First-principles data

C12H8CuN10 (P21/c); r2SCAN+rVV10; Bader partial charge averaged over Cu sites 1.26 e; Bader partial charge averaged over C sites 0.98 e; Bader partial charge averaged over N sites -1.39 e; Bader partial charge averaged over H sites 0.11 e
MoNaSbO$_{5}$ (P2$_{1}$/c), (110) surface plane, top layer Na, then O, from the bulk band edges; HSE06; conduction band minimum below the vacuum level 2.4 eV
RuHfI$_{2}$Br$_{4}$ (C2/m); LDA (remark: doubtful); directional harmonic mean hole mass ⟨1/m$_{h}$*⟩⁻¹ 5.056 m₀
LaScO$_{3}$/LaInO$_{3}$ interface on a (001) LaScO$_{3}$ substrate; a dielectric-dependent hybrid+SOC; valence band offset (LaScO$_{3}$ relative to LaInO$_{3}$) -0.193 eV; calculated band gap E$_{g}$ of LaScO$_{3}$ 6.168 eV; calculated band gap E$_{g}$ of LaInO$_{3}$ 4.882 eV
Ru$_{4}$ThB$_{4}$ (I4$_{1}$/acd); r2SCAN; real permittivity ε′ at 633 nm 8.9; imaginary relative permittivity (2nk) at 633 nm 32
RhLa$_{2}$As$_{2}$ (P6$_{3}$/mmc), (10-10) surface plane, film thickness 11.0 Å; HSE06; density of states within about 0.2 eV of the Fermi energy 0.404 states/eV per atom
SbTe5 (P2/m); r2SCAN+rVV10; elastic constant C$_{11}$ 42.2 GPa; elastic constant C$_{12}$ 52.8 GPa; elastic constant C$_{13}$ 36.2 GPa; elastic constant C$_{22}$ 78.4 GPa; elastic constant C$_{23}$ 31.8 GPa; elastic constant C$_{33}$ 52.8 GPa
CrNaF$_{4}$ (P2$_{1}$/c); r2SCAN+U shifted to the HSE06 gap; refractive index n (λ → ∞) 1.48; high-frequency dielectric constant 2.18; 589 nm refractive index 1.49; birefringence in the long-wavelength limit 0.040; birefringence value (Δn) at λ = 589 nm 0.041; Abbe number 61
CrVO$_{4}$H$_{2}$ (P2$_{1}$/c); Boltzmann equation in r2SCAN+rVV10; relative coherence contribution to the lattice thermal conductivity at room temperature (BTE, r2SCAN) 1.19 %; mode-averaged phonon linewidth normalized by frequency at room temperature in r2SCAN with van der Waals corrections 0.7 %
FeF$_{4}$ (P2$_{1}$2$_{1}$2$_{1}$); r2SCAN+SOC; total spin magnetisation (μ₀M_spin) 0.76 T
NpGaIn$_{2}$Cl$_{6}$ (R3); r2SCAN+rVV10; ΔE$_{f}$ -1.5 eV per atom
YF3 (P-3c1); r2SCAN; V/N 11 Å³/atom; vs observed: YF3 (Pnma): volume 11.95 Å³/atom (diffraction)
MoMnP (Pnma); r2SCAN; log-log slope of magnetic moment versus volume 2.15; inverse volume compressibility 198 GPa
LiCsTe (P4/nmm); r2SCAN; ρ$_{calc}$ 4.169 g/cm3; mean nearest-neighbour (NN) spacing 3.207 Å; length of lattice vector a 5.061 Å; lattice constant c 8.317 Å; ⟨d$_{NN}$⟩ (Cs site, 9-fold coordination) 3.843 Å
ErNaO$_{2}$ (C2/c), magnesium at the erbium position, Wyckoff 4e, x = 0, y = 0.31, z = 0.25; r2SCAN with HSE06 band edges (remark: further charges may be stable; 4f levels left out); E(-1/0) - E$_{VBM}$ 1.18 eV; E$_{CBM}$ - E(-1/0) 4.69 eV
Sn$_{2}$HgMgAs$_{4}$ (I-4), hydrogen at an interstitial site, under the most favorable growth conditions for the defect; r2SCAN+rVV10 with HSE06 band edges; defect formation energy with E$_{F}$ halfway between the VBM and CBM 0.95 eV
GaInZnO$_{4}$ (Cmcm), lithium at the zinc position, under the most favorable growth conditions for the defect; r2SCAN with HSE06 band edges (remark: further charges may be stable); defect formation energy of the 0 charge state for E$_{F}$ at the valence band edge 1.31 eV; defect formation energy of the -1 charge state for E$_{F}$ at the valence band edge 2.50 eV
PbHgTe$_{2}$ (P-4m2); AK13; calculated energy gap 0.6 eV
NaPO3NH3 (P63), C on O's site; r2SCAN with HSE06 band edges; zero-phonon line (ZPL) for electron capture at q = +1 4.71 eV; structural relaxation energy after a defect of charge +1 captures an electron 1.41 eV; mean phonon energy E$_{ph}$ for capture of an electron by the +1 charge state 111 meV; classical CC-diagram barrier to nonradiative electron trapping by a defect of charge +1 1.92 eV; E$_{em}$ (radiative e⁻ capture, initial charge +1) 3.30 eV; emission FWHM at room temperature for electron capture in charge state +1 0.95 eV
PtPd$_{6}$Rh (P4/mmm); r2SCAN; log-log slope of magnetic moment versus volume 2.26; inverse volume compressibility 196 GPa
CdAlSbS (R3m), S vacancy, in the growth that favours it most; r2SCAN+rVV10 with HSE06 band edges; defect formation energy with E$_{F}$ halfway between the VBM and CBM 1.48 eV
MgSrPH (R-3m); HSE06; calculated energy gap 2.3 eV
InPS4 (I-4), S vacancy, in the growth that favours it most; r2SCAN with HSE06 band edges (remark: further charges may be stable); defect formation energy with E$_{F}$ halfway between the VBM and CBM 1.48 eV
K$_{3}$AsSe$_{3}$ (P2$_{1}$3); r2SCAN+rVV10; minimum arsenic–selenium bond distance d$_{min}$ 2.41 Å; minimum potassium–selenium bond distance d$_{min}$ 3.22 Å
ZnIrCaGe$_{2}$ (I-4m2); r2SCAN; zz component of the Ca electric-field-gradient tensor in its principal axis system -0.64 ×10²¹ V/m²; asymmetry parameter of the electric field gradient at Ca 0.00; magnitude of the Ca quadrupole coupling constant 0.633 MHz; maximum calcium nuclear quadrupole resonance (NQR) frequency 0.136 MHz; zz component of the Zn electric-field-gradient tensor in its principal axis system 1.39 ×10²¹ V/m²; asymmetry parameter of the electric field gradient at Zn 0.00
PtCoP (P4/nmm); r2SCAN; occupation n_3d per Co atom 8.0; occupied Co 3d band center relative to the Fermi level -2.49 eV; occupation n_5d per Pt atom 8.9; occupied Pt 5d band center relative to the Fermi level -4.19 eV; occupation n_3p per P atom 3.6; occupied P 3p band center relative to the Fermi level -6.37 eV
Ag3ZnAl6 (P-3m1); HSE06 (remark: doubtful: it includes the strain energy of another functional's geometry); ΔE$_{f}$ 0.0 eV per atom
CuRh$_{3}$Ca$_{2}$Ge$_{4}$ (P-4m2); r2SCAN; ΔE$_{f}$ -0.6 eV per atom
YMoB4 (Pbam); r2SCAN shifted to the HSE06 gap; refractive index n (λ → ∞) 5.32; high-frequency dielectric constant 28.3; 589 nm refractive index 3.88; birefringence in the long-wavelength limit 0.455; birefringence value (Δn) at λ = 589 nm 0.331; direct absorption edge (α = 1 μm⁻¹) 0.67 eV
Pd$_{6}$YCa$_{5}$ (Cmmm); r2SCAN; bandwidth of hyperbolic dispersion 0.00 eV; ⟨ε$_{2}$^inter⟩ (800–2500 nm) 40
Cr$_{4}$CaS$_{8}$ (R-3m); r2SCAN; net magnetic moment μ 0.8 μ_B/atom
cubic Dy$_{2}$O$_{3}$(110) covered by cubic ScPt(110); r2SCAN+rVV10 (remark: this method failed a lab check: work of separation); work of separation (WoS) 1.60 J/m²